Formula  Symmetry  System  Functional  Calculated direct gap Eg,dir [eV]  lab value
SrAgSF  P4/nmm  -3.6% uniaxial strain along [001], other dimensions held  WC  1.275  -
BN  F-43m  -3% biaxial strain in the (110) plane  HSE06@PBE  10.32  BN (hexagonal (layered), P63/mmc): smallest direct gap = 6.42 eV (film, 300 K, photocurrent excitation spectroscopy)
rhombohedral GeTe  -  (0001) plane strained biaxially by +1%  revPBE  0.760  -
orthorhombic BaSrHfTiO6  Pmmm, no. 47  -2% strain applied along the [001] axis  PBE0+D3(BJ)  4.710  -